First-principles data

According to a hybrid's calculation of manganese's light (HSE06 ΔSCF on r2SCAN+U's structure, scaled to measurement), trigonal K2BaMg(PO4)2 in P-3m1 has a Mn²⁺ emission energy of 2.21 eV.

At the r²SCAN level, hexagonal BaPbSi3O9 in P-6c2 shows a ρ of 4.68 g/cm3, an energy above the lowest-energy combination of other phases of -3 meV/atom and an atomisation energy per atom of 5.85 eV per atom.

According to BLYP, the (110) surface of B2 TiRu in Pm-3m (8.6 Å film) (remark: doubtful: it includes the strain energy of another functional's geometry) has a surface energy of 1.92 J/m².

At the r²SCAN level, a (11-20)-oriented surface of trigonal MgTlO6I in P312 (10.4 Å thick) shows a CBM depth below vacuum of 6.87 eV.